Calculated properties

TiSeS (P2_1/m)
functional: r²SCAN+D4
formation energy: -1.41 eV per atom

ScCu6Ga4 (P-6m2)
functional: r2SCAN
field gradient Vzz (Sc): -1.19 ×10²¹ V/m²
field gradient's asymmetry (Sc): 0.00
quadrupole coupling size (Sc): 6.31 MHz
highest NQR line (Sc): 1.35 MHz

SrNi9P5 (P6_3/mmc)
functional: r2SCAN
mean Bader basin volume (Sr): 18.2 Å³
mean Bader basin volume (Ni): 11.1 Å³
mean Bader basin volume (P): 15.0 Å³

KCa2MnCl8 (P2/m)
functional: r²SCAN+U+rVV10
formation energy: -2.10 eV per atom

VFe14Al (Cmmm)
functional: r2SCAN
states at the Fermi level per eV per atom of its element (V 3d): 0.48
states at the Fermi level per eV per atom of its element (Fe 3d): 0.46
states at the Fermi level per eV per atom of its element (Al 3p): 0.33

SrCuSeF (P4/nmm)
functional: LDA
volume: 16.9 Å³ per atom
lab value: volume = 18.25 Å³/atom (diffraction)

BiTe (F-43m)
functional: PET-OMAD-S (machine-learned potential)
energy relative to the rocksalt structure: 398.4 meV/atom

Mg2Pd9Bi (P4/mmm)
functional: r2SCAN
formation energy: -0.40 eV per atom

Mn4SSeTe2 (R3m), same cell size and shape as Zn4SSeTe2
functional: PBEsol
mean distance to the nearest neighbour: 2.465 Å
mean distance from the Mn site to its 4 nearest neighbours: 2.521 Å

Ti2CoNiPt2Al2 (P-4m2)
functional: r2SCAN
field gradient Vzz (Ti): 0.37 ×10²¹ V/m²
quadrupole coupling size (Ti): 2.21 MHz
highest NQR line (Ti): 0.474 MHz

Y3PdPt2InSn2 (Amm2)
functional: r2SCAN
nearest neighbours (Pd–Sn): 2.75 Å
nearest neighbours (Pd–In): 2.80 Å
nearest neighbours (Pt–Sn): 2.86 Å
nearest neighbours (Y–Pt): 3.00 Å

NaH (Fm-3m)
functional: PET-OMat-S (machine-learned potential)
volume: 14.1 Å³ per atom
lab value: volume = 14.53 Å³/atom (diffraction)

La2Ag2In (Cmmm)
functional: r2SCAN
shear modulus: 21.6 GPa
Young's modulus: 57.1 GPa
Poisson ratio: 0.32
density: 7.56 g/cm³
hydrostatic bulk modulus: 49.9 GPa
universal anisotropy index: 1.2

Y3Au4Al2 (C2/m)
functional: r2SCAN
resistivity times mean free path along worst axis: 29.8 ×10⁻¹⁶ Ω m²

ZnAlPSe (R3m), missing Zn atom, in the growth limit that most favours this defect
functional: r²SCAN with HSE06 band edges
remark: further charges may be stable
formation energy with Fermi level in mid gap: 1.40 eV

RhCu2Al3 (Cmmm)
functional: PBEsol
transverse speed of sound in a polycrystal: 3.304 km/s
elastic Debye temperature: 467.6 K